DFT results

When FeSi (P213) is measured, the linear thermal expansion coefficient is 15.7 10⁻⁶/K (polycrystal, 273 K, dilatometry), the heat capacity is 11.4 cal/(mol K) (298 K) and the standard entropy is 11 cal/(mol K) (298 K). Calculations on iron monosilicide (FeSi) [Pm-3m] with r²SCAN yield an average linear thermal expansion coefficient at room temperature of 8.447 ppm/°C, a heat-capacity-weighted average of the mode Grüneisen parameters at room temperature of 2.010, a molar heat capacity at constant pressure and 300 K of 42.16 J/(mol K) and an entropy at 298.15 K of 36.88 J/(mol K).
In the lab, NiAl (Pm-3m) shows a linear thermal expansion coefficient of 15.1 10⁻⁶/K (B2 (CsCl type)), a heat capacity of 45.9 J/(mol K) (300 K) and a standard entropy of 12.93 cal/(mol K) (CsCl type, 298 K). With PET-OMAD-S (machine-learned potential), we obtain for B2 NiAl [Pm-3m] an average linear thermal expansion coefficient at room temperature of 14.28 ppm/°C, a heat-capacity-weighted average of the mode Grüneisen parameters at room temperature of 2.106, a molar heat capacity at constant pressure and 300 K of 45.96 J/(mol K) and an entropy at 298.15 K of 52.82 J/(mol K).
Calculations on Cs2SiH6 [Fm-3m] with r²SCAN (remark: doubtful) yield an average linear thermal expansion coefficient at room temperature of 32.61 ppm/°C, a heat-capacity-weighted average of the mode Grüneisen parameters at room temperature of 1.548, a molar heat capacity at constant pressure and 300 K of 109.89 J/(mol K) and an entropy at 298.15 K of 157.68 J/(mol K).
Calculations on ilmenite-type magnesium metastannate (MgSnO3) with PET-OMAD-S (machine-learned potential) yield an average linear thermal expansion coefficient at room temperature of 7.779 ppm/°C, a heat-capacity-weighted average of the mode Grüneisen parameters at room temperature of 1.223, a molar heat capacity at constant pressure and 300 K of 95.85 J/(mol K) and an entropy at 298.15 K of 84.65 J/(mol K).
Calculations on the Nb-Rh-Au compound Nb6RhAu [Pm-3] with PET-OMAD-S (machine-learned potential) yield an average linear thermal expansion coefficient at room temperature of 8.159 ppm/°C, a heat-capacity-weighted average of the mode Grüneisen parameters at room temperature of 1.893, a molar heat capacity at constant pressure and 300 K of 195.12 J/(mol K) and an entropy at 298.15 K of 302.00 J/(mol K).
With r²SCAN, we obtain for the barium tantalum niobium oxide Ba2TaNbO6 [Fm-3m] an average linear thermal expansion coefficient at room temperature of 6.649 ppm/°C, a heat-capacity-weighted average of the mode Grüneisen parameters at room temperature of 1.521, a molar heat capacity at constant pressure and 300 K of 206.9 J/(mol K) and an entropy at 298.15 K of 223.8 J/(mol K).
Experimentally, NaF (Fm-3m) has a linear thermal expansion coefficient of 32.5 10⁻⁶/K (NaCl structure, 300 K, X-ray), a Grüneisen parameter of 1.51 (298 K), a heat capacity of 46.9 J/(mol K) (300 K) and a standard entropy of 51.3 J/(mol K) (villiaumite). With GGA-PBEsol, we obtain for rocksalt sodium fluoride (NaF) an average linear thermal expansion coefficient at room temperature of 32.20 ppm/°C, a heat-capacity-weighted average of the mode Grüneisen parameters at room temperature of 1.573, a molar heat capacity at constant pressure and 300 K of 47.32 J/(mol K) and an entropy at 298.15 K of 51.74 J/(mol K).
With GGA-PBEsol, we obtain for the Cu-Sn-Bi compound CuSnBi [F-43m] (remark: doubtful: differences from other cells or methods may come from unequal k-meshes, smearings or other settings) an average linear thermal expansion coefficient at room temperature of 18.60 ppm/°C, a heat-capacity-weighted average of the mode Grüneisen parameters at room temperature of 2.290, a molar heat capacity at constant pressure and 300 K of 76.38 J/(mol K) and an entropy at 298.15 K of 145.86 J/(mol K).
Calculations on ZrAl2B6 [R-3m] with GGA-PBEsol yield an average linear thermal expansion coefficient at room temperature of 9.339 ppm/°C, a heat-capacity-weighted average of the mode Grüneisen parameters at room temperature of 1.836, a molar heat capacity at constant pressure and 300 K of 151.20 J/(mol K) and an entropy at 298.15 K of 124.38 J/(mol K).
Experimentally, BeTe (zinc blende, F-43m) has a linear thermal expansion coefficient of 7.66 10⁻⁶/K (300 K). With r²SCAN, we obtain for beryllium telluride (BeTe) [Cmc2_1] an average linear thermal expansion coefficient at room temperature of 7.560 ppm/°C, a heat-capacity-weighted average of the mode Grüneisen parameters at room temperature of 0.890, a molar heat capacity at constant pressure and 300 K of 41.68 J/(mol K) and an entropy at 298.15 K of 52.76 J/(mol K).
With GGA-PBEsol, we obtain for chalcopyrite copper indium sulfide (CuInS2) [I-42d] an average linear thermal expansion coefficient at room temperature of 6.891 ppm/°C, a heat-capacity-weighted average of the mode Grüneisen parameters at room temperature of 0.852, a molar heat capacity at constant pressure and 300 K of 91.92 J/(mol K) and an entropy at 298.15 K of 132.52 J/(mol K).
With PET-OMAD-S (machine-learned potential), we obtain for the Ca-In-Pd compound CaInPd2 [P4/mmm] an average linear thermal expansion coefficient at room temperature of 18.73 ppm/°C, a heat-capacity-weighted average of the mode Grüneisen parameters at room temperature of 2.362, a molar heat capacity at constant pressure and 300 K of 100.20 J/(mol K) and an entropy at 298.15 K of 166.72 J/(mol K).